ScHf3Mo8 [R3m] was studied in r²SCAN, where its Fermi-level density of states g(E_F) in the presence of SOC equals 0.55 per eV per atom. 1T-ZrS2 [P-3m1] was studied in r²SCAN+rVV10, where its G-modulus equals 25.6 GPa, its Young's modulus E equals 62.6 GPa, its Poisson's ratio (μ) equals 0.22, its ρ equals 3.76 g/cm3, its bulk modulus equals 29.5 GPa and its universal anisotropy factor A_U equals 5.3. In the lab, it shows a density of 3.87 g/cm³ (hexagonal) and a bulk modulus of 32.7 GPa (powder, synchrotron XRD without pressure medium). Within MACE-MPA-0 (machine-learned potential), Co₃Ni [P6₃/mmc, #194] (-1.6% uniaxial strain parallel to [11̄00]) is found to have an E(ε) − E(0) of 2.596 meV per atom and a longitudinal stress in uniaxial tension (+) or compression (−) of -4.806 GPa. Within PBEsol, ordered CuGa₂PSe₀.₅S₁.₅ [C2, #5] is found to have a reciprocal of the direction-averaged inverse hole effective mass of 0.232 mₑ, a Voigt–Reuss–Hill shear modulus of 40.01 GPa, a Young's modulus (Voigt–Reuss–Hill average) of 103.5 GPa, a highest Γ-point phonon frequency of the simulation cell of 371.8 cm-1, a mixing energy relative to CuGa₂PSe₂ and CuGa₂PS₂ in the I4̄m2 structure of 0.630 meV per atom and a ν_VRH of 0.293. Within r²SCAN, Y₂Sc [Cm, #8] is found to have a G-modulus of 29.1 GPa, a Young's modulus E of 71.6 GPa, a Poisson's ratio (μ) of 0.23, a ρ of 4.01 g/cm3, a bulk modulus of 44.2 GPa and a universal anisotropy factor A_U of 0.07. F substituting for O neighboring a N-on-O antisite defect in sinoite (Si₂N₂O) was studied in r²SCAN, where its metastable E(0/−1) - E_VBM equals 4.46 eV. Within r²SCAN+U, CeAc₃O₆ [R3̄, #148] is found to have an electron density-of-states effective mass of 0.33 mₑ, a conduction band effective density of states N_c at 300 K of 4.7e+18 cm⁻³, a gap to the next-higher conduction band in the same spin channel of 1.13 eV, an absolute energy difference between the majority- and minority-spin conduction band edges of 0.03 eV, a valence-band density-of-states effective mass of 17 mₑ and an effective density of states at the valence band edge at 300 K of 1.8e+21 cm⁻³. Within PET-OMAD-S (machine-learned potential), CdRu₂Al₃ [P4/mmm, #123] is found to have a softest optical mode frequency at q = 0 (negative if unstable) of 82.95 cm-1. Electrons in Cd₂BeO₃ [Cmc2₁, #36] was studied in HSE06+SOC, where its peak relaxation-time-normalized power factor at 300 K equals 2.2 ×10¹⁰ W/(m K² s), its peak relaxation-time-normalized power factor at 600 K equals 6.1 ×10¹⁰ W/(m K² s) and its peak relaxation-time-normalized power factor at 900 K equals 11 ×10¹⁰ W/(m K² s). SrIn₂Cl₄ [C2/m, #12] was studied in r²SCAN+rVV10, where its energy above hull (E_hull) equals 83 meV per atom, its cohesive energy per atom equals 3.53 eV per atom and its ρ equals 3.39 g/cm3. Within r²SCAN, CrAl₃ [I4/mmm, #139] is found to have a volume of 14.7 Å³/atom. Within MACE-MPA-0 (machine-learned potential), InSbTe₂ [P4/mmm, #123] is found to have a softest optical mode frequency at q = 0 (negative if unstable) of -60.39 cm-1. C2O5F2 [P41212] was studied in r²SCAN+rVV10 shifted to the HSE06 gap, where its lowest photon energy with direct absorption coefficient α_dir ≥ 1 μm⁻¹ equals 7.26 eV, its theoretical onset energy in excess of the band gap E_g equals 0.06 eV, its lowest photon energy with direct absorption coefficient α_dir ≥ 10 μm⁻¹ equals 7.62 eV, its direct absorption coefficient at 589 nm equals 0.00 per μm and its theoretical maximum power conversion efficiency of a 0.5 μm thick solar cell from direct absorption equals 0.0 %. The (101) surface plane of Sc₂RuIn [P4/mmm, #123] (outermost layer In, subsurface Sc) was studied in r²SCAN, where its WF equals 3.93 eV. Mn5CoIn6 [Immm] was studied in HSE12s, where its density of states within about 0.4 eV of the Fermi energy equals 0.364 states/eV per atom, its spin polarisation in the vicinity of the Fermi level equals -13.75 % and its maximum site-projected spin moment equals 4.453 Bohr magnetons. Ru2TaSn [I4/mmm] was studied in r²SCAN, where its bulk elastic modulus equals 245 GPa. SrNp(PO₄)₂ [Cmce, #64] was studied in r²SCAN shifted to the HSE06 gap, where its lowest photon energy with direct absorption coefficient α_dir ≥ 1 μm⁻¹ equals 3.85 eV, its theoretical onset energy in excess of the band gap E_g equals 0.04 eV, its lowest photon energy with direct absorption coefficient α_dir ≥ 10 μm⁻¹ equals 5.05 eV, its direct absorption coefficient at 589 nm equals 0.00 per μm and its theoretical maximum power conversion efficiency of a 0.5 μm thick solar cell from direct absorption equals 0.2 %. GeTe₂ [I4̄2d, #122] was studied in HSE06+SOC, where its undoped electrical conductivity over relaxation time along the a axis at 300 K equals 8.5e-06 ×10¹⁸ per Ω m s, its undoped electrical conductivity over relaxation time along the a axis at 600 K equals 0.0094 ×10¹⁸ per Ω m s, its undoped electrical conductivity over relaxation time along the a axis at 900 K equals 0.13 ×10¹⁸ per Ω m s, its intrinsic c-axis conductivity normalised by the relaxation time τ at 300 K equals 1.2e-05 ×10¹⁸ per Ω m s, its intrinsic c-axis conductivity normalised by the relaxation time τ at 600 K equals 0.011 ×10¹⁸ per Ω m s and its intrinsic c-axis conductivity normalised by the relaxation time τ at 900 K equals 0.14 ×10¹⁸ per Ω m s. Within EAM (force field), A15 Ta₃Au [Pm3̄n, #223] (-0.5% uniaxial strain parallel to [001]) is found to have an E(ε) − E(0) of 0.324 meV per atom and a longitudinal stress in uniaxial tension (+) or compression (−) of -1.098 GPa. La₂PdScO₆ [C2/m, #12] was studied in r²SCAN, where its Weiss constant θ equals -45 K. a-SnWMgOx (Sn:W:Mg = 71:16:13) was studied in r²SCAN+rVV10 (remark: a learned potential made the glass), where its mass density equals 6.27 g/cm3. Within r²SCAN, Co₇Ru [Fm3̄m, #225] is found to have a m(Ru) of 1.30 Bohr magnetons. Within HSE06+SOC, electrons in Zn2Mo3O8 [P63mc] (remark: The electrons are so heavy that they may hop rather than move in bands, which the calculation assumes) is found to have a S at carrier concentration 1e+18 cm⁻³ and T = 300 K of -793 uV/K, a S at carrier concentration 1e+19 cm⁻³ and T = 300 K of -595 uV/K, a S at carrier concentration 1e+20 cm⁻³ and T = 300 K of -396 uV/K and a S at carrier concentration 1e+21 cm⁻³ and T = 300 K of -196 uV/K. Sc₂Zr₅O₁₃ [R3, #146] (at 300 kelvin) was studied in r²SCAN, where its Λ_median of heat-carrying phonons equals 36 nm, its median v_g (heat carriers) equals 4.1 km/s and its τ_median of heat-conducting phonons equals 8.3 ps. Within r²SCAN, SrP4 [P-1] is found to have a lattice constant a of 5.329 Å, a cell length b of 6.074 Å and a lattice parameter c of 7.937 Å. Sr₂PtAu₃Ga₄ [P4̄m2, #115] was studied in r²SCAN, where its interband ε_2 at 3 eV equals 5.8 and its interband ε_2 at 5 eV equals 5.9. Within HSE06, AlNbO₄ [Cmmm, #65] is found to have a longest Al bond length in the first coordination shell of 1.947 Å. Within HSE06, TlZnPuS₃ [Cmcm, #63] is found to have a theoretical minimum direct energy gap of 2.52 eV. Within r²SCAN, Zr₅Sb₄ [P6₃/mcm, #193] is found to have a ΔV_ZP/V_static of 0.33 % of volume, an equilibrium volume at 300 K of 22.48 Å³/atom, a density at 300 K of 7.74 g/cm3, a bulk modulus without zero-point or thermal effects of 112 GPa, a bulk modulus at 0 K of 111 GPa and a bulk modulus at 300 K of 108 GPa. ordered LaIn₀.₅Ga₂Al₁.₅ [P4̄m2, #115] was studied in r²SCAN (remark: metallic, and in good metals electrons carry most of the heat), where its Pugh ratio (K/G) equals 2.73, its speed of sound (longitudinal) equals 4.21 km/s, its v_t equals 2.09 km/s, its average sound velocity equals 2.35 km/s, its Debye characteristic temperature equals 251 K and its minimum lattice thermal conductivity equals 0.60 W/(m·K). RaLaMn₂O₆ [P4/mmm, #123] was studied in r²SCAN+U, where its bulk elastic modulus equals 168 GPa. Within r²SCAN with HSE06 band edges, K substituting for In in bixbyite In₂O₃ [Ia3̄, #206] (8a site at x = 0, y = 0, z = 0, growth conditions giving the lowest defect formation energy) is found to have a formation energy with the Fermi level at midgap of 4.69 eV.